IrTeI in P21/m by r2SCAN+rVV10 → volume per atom 28.5 A^3/atom
nickeline (nickel monoarsenide) in P6₃/mmc by MACE-MPA-0 (machine-learned potential) → volume per atom 14.6 A^3/atom [expt.: volume = 14.07 Å³/atom (diffraction)]
BaCoSiO4 in Pm by r2SCAN+U → formation enthalpy -2.69 eV per atom
Li2ZnCl4 in Fd-3m by GGA-PBE → formation enthalpy -1.56 eV per atom
Ag₃Rh in P-6m2 by r²SCAN → lowest optical phonon frequency at Γ (imaginary shown as negative) 48.08 cm-1
CdI2-type platinum(IV) selenide by DFT-LDA → mean density of states in a window of roughly ±0.2 eV centred on EF 0.252 states/eV per atom, average Fermi velocity 4.822 10⁵ m/s
NaLaIrH6 in F-43m by r²SCAN → formation enthalpy -0.57 eV per atom
KLiOs₂O₆ in P6₃/mmc by r²SCAN → net spin moment 0.00 μ_B/atom
WTiC in I-4m2 by r²SCAN → mean density of states in a window of roughly ±0.2 eV centred on EF 0.501 states/eV per atom, Hill shear modulus 105.2 GPa, Young's modulus (Voigt–Reuss–Hill average) 273.3 GPa, c11 481.3 GPa, c12 139.1 GPa, c13 137.7 GPa
Bi₂IBr in C2/m by r2SCAN+D4 → minimum splitting between the top two valence bands near the VBM 0.28 eV, minimum eigenvalue of the hole effective-mass tensor 0.47 mₑ, effective hole mass mh* along the direction of largest mass 1.98 mₑ, splitting between the top two valence bands at the VBM 0.39 eV, maximum electron or hole effective mass over all directions 4.71 mₑ
Re3Se4Cl in P-1, sheet, 2 layers by PET-MAD-S 1.6+D3(BJ) (machine-learned potential) → cleavage energy 0.37 J/m2
CuAuCl₄ in C2/c by r2SCAN+D4 → formation enthalpy -0.53 eV per atom
HgCdSiTe₄ in I-4 by r²SCAN → E_compound − E_competing phases 6 meV per atom, cohesive energy 2.44 eV per atom
Ti2CuAl in P4/mmm by PET-OMat-S (machine-learned potential) → Hill shear modulus 48.41 GPa, Young's modulus (Voigt–Reuss–Hill average) 127.4 GPa, c11 150.6 GPa, c12 92.89 GPa, c13 100.8 GPa, c33 146.6 GPa
LaAg in Pm-3m by PET-MAD-S 1.6 (machine-learned potential) → volume per atom 27.3 A^3/atom [expt.: volume = 26.58 Å³/atom (diffraction)]
LiCeRh₂P₂ in P-3m1 by r²SCAN → ρ 7.32 g/cm³, E_compound − E_competing phases 22 meV per atom, cohesive energy 5.01 eV per atom, DOS(EF) 0.52 per eV per atom
HfReTc in Imma by r²SCAN → formation enthalpy -0.38 eV per atom
HgTe in F-43m, at 8 GPa by GGA-PBEsol (remark: without LO-TO splitting) → top zone-centre optical mode 146 cm-1 [expt.: HgTe (zinc blende, F-43m): highest zone-centre phonon = 116 cm⁻¹ (film, 1.5 K, resonant Raman scattering)]
Na₂TlBiSe₄ in R-3m by HSE → calculated bandgap 0.99 eV
Ca₂MnMoO₆ in R-3 by r2SCAN+U → ρ 4.69 g/cm³, E_compound − E_competing phases 68 meV per atom
calcite lutetium orthoborate in R-3c by r²SCAN → static dielectric constant ε0 11.8
titanium disilicide in I4/mmm by GGA-PBEsol (remark: without LO-TO splitting) → top zone-centre optical mode 327 cm-1
Ba3VO5 in I4/mcm by r2SCAN+U → formation enthalpy -2.94 eV per atom
Cs2Sb2Al2O7 in P-3m1 by HSE → calculated bandgap 4.71 eV
AuSbBr₄ in C2 by r²SCAN → formation enthalpy -0.47 eV per atom
Nb3V in Fm-3m by PET-OMAD-S (machine-learned potential) → Hill shear modulus 17.66 GPa, Young's modulus (Voigt–Reuss–Hill average) 50.97 GPa, Γ-point frequency of the computational cell's topmost phonon branch 234.0 cm-1, mixing enthalpy (reference states: V and Nb, both in space group Im-3m) 46.77 meV per atom, ν_VRH 0.443, longitudinal sound velocity vl (polycrystalline) 4.545 km/s
Cs₂BaO₂ in Pbcn by r2SCAN+rVV10 → ρ 5.26 g/cm³, E_compound − E_competing phases 48 meV per atom, cohesive energy 3.70 eV per atom
Ta₂MoN₃ in P-6m2, at the lattice parameters of W₂MoN₃ by GGA-PBEsol → ρλ product along [001] 15.32 10⁻¹⁶ Ω m²
aluminium hydride in R-3c by GW (G0W0@PBE) → calculated bandgap 4.53 eV [expt.: optical gap = 3.72 eV (powder, UV-vis diffuse reflectance absorption edge)]
LiNbO3-type zinc metatitanate in R3c by r²SCAN → net spin moment 0.00 μ_B/atom
SrMg3Pt3Sn2 in Cmcm by GGA-PBE → ρ 7.92 g/cm³, E_compound − E_competing phases 108 meV per atom, cohesive energy 3.85 eV per atom, DOS(EF) 0.43 per eV per atom
KEuTi₂O₆ in Cm by the Hubbard-I limit (on PBEsol, with multiplets scaled to measurement) → valency of the lanthanide ion within Hubbard-I 3, valence-band-to-4f charge-transfer energy 2.4 eV